Calculated properties

r²SCAN predicts that ScAl5N6 (P3m1, no. 156) (biaxially strained by +3% in the (0001) plane) has a strain perpendicular to the (0001) plane of -2.240 %.
When Nd2CuO4 (I4/mmm) is measured, the volume is 13.45 Å³/atom (20 K, diffraction). PBEsol gives Nd2CuO4 (neodymium cuprate) (I4/mmm, no. 139) a volume of 13 Å³/atom.
HISS gives NiPtTe10 (C2/m, no. 12) (biaxially strained by +1% in the (001) plane) a theoretical VBM–CBM gap of 0.0 eV.
r²SCAN gives Ag6GaSn (P4/mmm) a shear modulus of 20.9 GPa, an elastic modulus of 58.3 GPa, a Poisson's ratio ν of 0.39, a density of 9.69 g/cm³, a hydrostatic bulk modulus of 92.0 GPa and a universal anisotropy index A^U of 2.0.
AM05 predicts that KH2N (P21/m, no. 11) has a minimum optical phonon frequency ω_min at the Γ point (imaginary modes negative) of 78.44 cm⁻¹, a ⟨ε∞⟩ of 2.676 and a polarization-averaged long-wavelength refractive index of 1.636.
r²SCAN predicts that LaNiSi2 (Cmcm) has a Bader volume averaged over La sites of 20.6 Å^3, a Bader volume averaged over Ni sites of 14.8 Å^3 and a Bader volume averaged over Si sites of 18.3 Å^3.
r²SCAN predicts that Cs2LaGdO4 (P-3m1, no. 164) has an absolute value of the nuclear quadrupole coupling constant of lanthanum of 81.7 MHz, a La NQR frequency ν_NQR (highest line) of 17.5 MHz, a principal component of the electric field gradient at the gadolinium site of 24.5 ×10²¹ V/m², a η of the EFG at Gd of 0.00, an absolute value of the nuclear quadrupole coupling constant of gadolinium of 754 MHz and a Gd NQR frequency ν_NQR (highest line) of 377 MHz.
PET-OMat-S (machine-learned potential) gives Pt2IrGe (Fmmm, no. 69) a minimum optical phonon frequency ω_min at the Γ point (imaginary modes negative) of 26.42 cm⁻¹.